First-principles data

compound	space group	case	method	remark	result	measured
silver subfluoride (Ag2F)	P-3m1	-	r²SCAN	-	electron-phonon coupling parameter λep 0.30; relative contribution of the three lowest phonon branches to λ 50 %; superconducting Tc 0.00 K; anisotropic superconducting transition temperature 0.00 K; γ (with electron-phonon mass enhancement) 1.0 mJ/(K² mol of formula units); electronic density of states N(EF) for both spin directions 0.11 per eV per atom	superconducting temperature 0.066 K (hexagonal), Sommerfeld coefficient 0.621 mJ/(mol K²)
intermetallic Mo3Cr	Pm-3n	-	PBEsol+DMFT	-	electronic specific heat coefficient 7.444 mJ/(mol K²)	-
(1 1 0)-oriented intermetallic Pt2Ni8Ga surface	C2/m	thickness t = 3.5 Å	PBEsol+DMFT	-	electronic specific heat coefficient 217.8 mJ/(mol K²)	-
ThAsSe	P4/nmm	-	r²SCAN	-	convex hull distance ΔE_hull 13 meV per atom; cohesion energy 5.42 eV per atom; Fermi-level density of states 0.32 per eV per atom; γ_bare 2.25 mJ/(mol K²); ρ 8.74 g/cc; formation energy with SOC -1.634 eV per atom	-
ZrMn3Rh4	Im-3m	-	r²SCAN	-	convex hull distance ΔE_hull 0.0 meV per atom; cohesion energy 5.27 eV per atom; Fermi-level density of states 0.45 per eV per atom; γ_bare 8.56 mJ/(mol K²); ρ 9.28 g/cc	-
Ca3NiAl3Si2	P-62m	-	r²SCAN	-	convex hull distance ΔE_hull 68 meV per atom; cohesion energy 3.93 eV per atom; Fermi-level density of states 0.35 per eV per atom; γ_bare 7.38 mJ/(mol K²); ρ 2.99 g/cc	-
Ni6Ca2BP	R-3m	-	r²SCAN	-	convex hull distance ΔE_hull 69 meV per atom; cohesion energy 4.57 eV per atom; Fermi-level density of states 0.60 per eV per atom; γ_bare 14.1 mJ/(mol K²); ρ 5.77 g/cc	-
CuBi with 2 of 12 Cu atoms replaced by Zn and 2 of 12 Bi atoms by Sb	-	-	r²SCAN	-	volume change relative to the constituent elements -5.62 %; ΔHf 0.0687 eV/atom; reaction energy for formation from competing phases 0.087 eV/atom	-
FeInF6	R-3	-	r2SCAN+U	-	vibrational entropy at 50 K 16.0 J/(mol K); vibrational entropy at 100 K 55.2 J/(mol K); vibrational entropy at 200 K 133.6 J/(mol K); vibrational entropy at 298 K 196.0 J/(mol K); vibrational entropy at 600 K 322.4 J/(mol K); vibrational entropy at 1000 K 421.6 J/(mol K)	-
intermetallic Nb4CuAl	I422	-	PBEsol+DMFT	-	electronic specific heat coefficient 15.168 mJ/(mol K²)	-
scandium iron boride ScFeB4	Pbam	-	r²SCAN	-	convex hull distance ΔE_hull 0.0 meV per atom; cohesion energy 6.21 eV per atom; Fermi-level density of states 0.25 per eV per atom; γ_bare 3.48 mJ/(mol K²); ρ 4.66 g/cc	-
titanium selenide Ti2Se5	P21/m	-	PET-MAD, harmonic, on a structure that the potential relaxed and DFT didn't	-	edge ratio ν_high/ν_low of the lowest-lying vibrational band gap predicted by an ML potential (1 for a gapless spectrum) 1.02; zero-point vibrational energy (ZPVE) from a machine-learning interatomic potential 29.9 meV per atom; MLIP vibrational entropy S_vib at 298 K 246.4 J/(mol K)	-
AgPdO(PO4)	P-1	-	r²SCAN	-	heat capacity Cv at 50 K 30.4 J/(mol K); heat capacity Cv at 100 K 66.4 J/(mol K); heat capacity Cv at 200 K 114.4 J/(mol K); heat capacity Cv at 298 K 142.4 J/(mol K); heat capacity Cv at 600 K 179.2 J/(mol K); heat capacity Cv at 1000 K 191.2 J/(mol K)	-
non-crystalline B35Fe57Zr8	-	-	r²SCAN	a learned potential made the glass	phonon entropy Sph (T = 300 K) 2.67 k_B per atom; ZPVE 57.4 meV per atom	-
barium tin sulfide BaSn3S4	Pm	-	r2SCAN+rVV10, harmonic	-	upper edge divided by lower edge of the lowest-frequency gap in the r2SCAN phonon spectrum (set to 1 without a gap) 1.07; r2SCAN ZPE 27.4 meV per atom; r2SCAN phonon entropy Sph(298 K) 308.8 J/(mol K)	-
Zr3CrIn2C2	P3m1	-	PBEsol+DMFT	-	electronic specific heat coefficient 27.584 mJ/(mol K²)	-